| Compound | Space group | System | Method | Result | experimental value |
|---|---|---|---|---|---|
| palladium platinum silver boride PdPt2AgB | P4/mmm | - | r2SCAN | volume-specific absorption cross-section σ_abs/V of a small sphere in H₂O (400–700 nm) 19 μm²/μm³; volume-specific absorption cross-section σ_abs/V of a small sphere in H₂O (700–1350 nm) 3.1 μm²/μm³ | - |
| Rb2LuSi4O10F | P2_1/m | - | r2SCAN | effective mass of electrons at an angle of 14° to the crystallographic c axis 0.51 mₑ; conduction-band effective mass normal to that direction 0.49 mₑ | - |
| C10F8 | P2_1/c | pressure: 1 GPa | r2SCAN+D3(BJ) | volume 11 Å³/atom | C10F8 (P21/c) at ambient pressure: volume 11.76 Å³/atom (100 K, diffraction) |
| La-Zr-Ni compound LaZrNi2 | Amm2 | - | GAM | volume 20 Å³/atom | - |